DFT results

crystal  space group  case  theory  remark  result  experiment
intermetallic Y4FeRuNi2  I4/mmm  -  r²SCAN  -  unit-cell parameter a 4.789 Å; cell parameter along the c axis 13.31 Å; density 6.853 g/cm3; avg. NN distance rNN 2.906 Å; smallest first-neighbour distance of iron 2.905 Å; longest Fe–X distance (X = first-shell neighbor) 2.905 Å  -
InGaAl8As4P6  Pm  -  HSE  -  unit-cell parameter a 6.853 Å; length of lattice vector b 3.952 Å; cell parameter along the c axis 16.30 Å; density 3.365 g/cm3; avg. NN distance rNN 2.394 Å; angle β between the conventional lattice vectors a and c 98.10 deg  -
intermetallic CoNiAgCu  Pmm2  -  r²SCAN  -  unit-cell parameter a 2.595 Å; length of lattice vector b 4.371 Å; cell parameter along the c axis 4.470 Å; density 9.464 g/cm3; avg. NN distance rNN 2.525 Å  -
Ga3Al4PAs6  Cm  -  r²SCAN  -  unit-cell parameter a 13.23 Å; length of lattice vector b 3.991 Å; cell parameter along the c axis 11.97 Å  -
In4(P2S6)3  P21/c  -  rVV10  -  unit-cell parameter a 6.852 Å; length of lattice vector b 10.675 Å; cell parameter along the c axis 18.485 Å; β 107.73 deg  -
Na2O  P42/mnm  -  HSE  -  unit-cell parameter a 5.197 Å; cell parameter along the c axis 3.635 Å; density 2.097 g/cm3; avg. NN distance rNN 2.278 Å; mean interatomic distance between sodium and its 3 nearest neighbouring atoms 2.287 Å  Na2O (Fm-3m): density = 2.36 g/cm³
KY(TeO3)2  Pnma  -  revTPSS  -  unit-cell parameter a 13.550 Å; length of lattice vector b 6.041 Å; cell parameter along the c axis 8.688 Å  a = 13.563, b = 5.991, c = 8.56 Å (298 K, diffraction, on the paper's own axes)
C3Cl3N3  C2/c  at 8 GPa  HSE06+D3  -  unit-cell parameter a 12.18 Å; length of lattice vector b 6.962 Å; cell parameter along the c axis 6.496 Å; density 2.576 g/cm3; avg. NN distance rNN 1.437 Å; smallest first-neighbour distance of nitrogen 1.317 Å  -
C2H6Hg2O6S2  C2/c  at 6 GPa  r²SCAN+D3(BJ)  -  unit-cell parameter a 14.08 Å; length of lattice vector b 7.738 Å; cell parameter along the c axis 8.449 Å; density 5.290 g/cm3; avg. NN distance rNN 1.387 Å; ΔV/V -16.40 %  -
Bi2Fe4O9  Pbam  -  r²SCAN+D3  D3 may have made this false  unit-cell parameter a 7.958 Å; length of lattice vector b 8.421 Å; cell parameter along the c axis 5.988 Å  a = 7.976, b = 8.444, c = 6.006 Å (orthorhombic Pbam, 300 K, neutron powder diffraction, on the paper's own axes)
intermetallic GdCu  -  (110)-oriented film, about 12 Å thick  GGA-PBEsol  -  unit-cell parameter a 3.445 Å; length of lattice vector b 4.873 Å; avg. NN distance rNN 2.869 Å; distance between the outermost atomic planes 9.868 Å  -
N  P-1  -0.75% uniaxial strain along [010]  rev-vdW-DF2  -  unit-cell parameter a 3.959 Å; length of lattice vector b 3.917 Å; cell parameter along the c axis 5.252 Å; density 1.142 g/cm3; avg. NN distance rNN 1.111 Å; smallest first-neighbour distance of nitrogen 1.111 Å  unstrained N (solid): density = 1.03 g/cm³ (frozen solid)
1T-TiSe2  P-3m1  -  r²SCAN-L  -  unit-cell parameter a 3.561 Å; cell parameter along the c axis 6.302 Å  a = 3.527, c = 5.994 Å (1T, normal (high-temperature) phase)
La3Pt2In3  P-62m  -  r²SCAN  -  unit-cell parameter a 7.893 Å; cell parameter along the c axis 3.926 Å; density 9.026 g/cm3; avg. NN distance rNN 3.089 Å; smallest interatomic separation 3.074 Å  -
CTe2  Pbcn  -1.2% biaxial strain in the (001) plane  HSE06+D3  -  unit-cell parameter a 6.539 Å; length of lattice vector b 8.482 Å; cell parameter along the c axis 8.234 Å; density 3.886 g/cm3; avg. NN distance rNN 1.896 Å; smallest first-neighbour distance of tellurium 1.896 Å  -
BaNi2P4  Immm  -  r²SCAN  -  unit-cell parameter a 5.805 Å; length of lattice vector b 6.389 Å; cell parameter along the c axis 6.624 Å; density 5.119 g/cm3; avg. NN distance rNN 2.359 Å  a = 6.62, b = 6.47, c = 5.785 Å (quoted from the structure determination of Keimes et al., on the paper's own axes)
aluminum indium arsenide AlIn17As18  R3m  -  HSE  -  unit-cell parameter a 12.88 Å; cell parameter along the c axis 21.14 Å  -
copper silver vanadium oxide CuAg3V4O12  Immm  +1.5% biaxial strain in the (001) plane  GGA-PBEsol  -  unit-cell parameter a 7.449 Å; length of lattice vector b 7.449 Å; cell parameter along the c axis 7.298 Å; density 6.421 g/cm3; avg. NN distance rNN 1.977 Å; smallest first-neighbour distance of copper 2.015 Å  -
antifluorite Rb2O  -  -  HSE  -  unit-cell parameter a 6.773 Å  a = 6.74 Å (fluorite, X-ray diffraction)
La5As4Bi  I4/mmm  -3% uniaxial strain along [110]  r²SCAN  -  unit-cell parameter a 4.398 Å; cell parameter along the c axis 31.54 Å; density 6.553 g/cm3; avg. NN distance rNN 3.055 Å; smallest first-neighbour distance of bismuth 3.056 Å; longest Bi–X distance (X = first-shell neighbor) 3.300 Å  -
Ag2GeTe2S  Cmc21  at 3 GPa  r²SCAN  -  unit-cell parameter a 12.88 Å; length of lattice vector b 7.291 Å; cell parameter along the c axis 6.742 Å; density 6.040 g/cm3; avg. NN distance rNN 2.430 Å; smallest first-neighbour distance of germanium 2.289 Å  -
yttrium scandium aluminum nitride YSc2AlN4  C2/m  -  r²SCAN  -  unit-cell parameter a 10.58 Å; length of lattice vector b 3.188 Å; cell parameter along the c axis 5.576 Å; density 4.689 g/cm3; avg. NN distance rNN 2.198 Å; angle β between the conventional lattice vectors a and c 99.59 deg  -
Nb2O2F3  C2/c  -  r²SCAN  -  unit-cell parameter a 13.00 Å; length of lattice vector b 5.176 Å; cell parameter along the c axis 5.715 Å  b = 5.161 Å (X-ray diffraction, on the paper's own axes)
BiTeF  P63mc  -2% biaxial strain in the (0001) plane  r²SCAN  -  unit-cell parameter a 4.090 Å; cell parameter along the c axis 11.38 Å; density 7.162 g/cm3; avg. NN distance rNN 2.679 Å; smallest first-neighbour distance of bismuth 2.526 Å; longest Bi–X distance (X = first-shell neighbor) 2.526 Å  -
iridium silicide IrSi  P21/c  +1.2% biaxial strain in the (001) plane  r²SCAN  -  unit-cell parameter a 4.660 Å; length of lattice vector b 4.591 Å; cell parameter along the c axis 5.719 Å; density 13.12 g/cm3; avg. NN distance rNN 2.398 Å; smallest first-neighbour distance of iridium 2.398 Å  unstrained IrSi (MnP type, Pnma): density = 13.067 g/cm³ (X-ray density)
LiSb3O4Br2  Amm2  -1% biaxial strain in the (100) plane  HSE  -  unit-cell parameter a 5.338 Å; length of lattice vector b 5.283 Å; cell parameter along the c axis 12.26 Å; density 5.727 g/cm3; avg. NN distance rNN 2.335 Å; smallest first-neighbour distance of bromine 3.259 Å  -
sodium lanthanum ruthenium hydride NaLaRuH6  F-43m  -  GGA-PBEsol  -  unit-cell parameter a 7.217 Å; density 4.753 g/cm3; avg. NN distance rNN 1.895 Å  -
intermetallic NdIr2  Fd-3m  -  revPBE  -  unit-cell parameter a 7.724 Å  a = 7.605 Å (C15 Cu2Mg type)
hafnium vanadium nitride Hf3VN4  R-3m  -  r²SCAN  -  unit-cell parameter a 3.165 Å; cell parameter along the c axis 60.49 Å  -
intermetallic TiW  Pmmn  -  r²SCAN  -  unit-cell parameter a 4.502 Å; length of lattice vector b 6.361 Å; cell parameter along the c axis 9.035 Å  -
L12 Mn3Ir  -  -  r²SCAN0  -  unit-cell parameter a 3.925 Å  a = 3.78 Å (L12 (AuCu3 type))
strontium tin sulfide SrSn2S3  C2/m  -  r²SCAN  -  unit-cell parameter a 7.229 Å; length of lattice vector b 12.55 Å; cell parameter along the c axis 4.182 Å; density 4.519 g/cm3; avg. NN distance rNN 2.937 Å; mean interatomic distance between sulfur and its 6 nearest neighbouring atoms 2.955 Å  -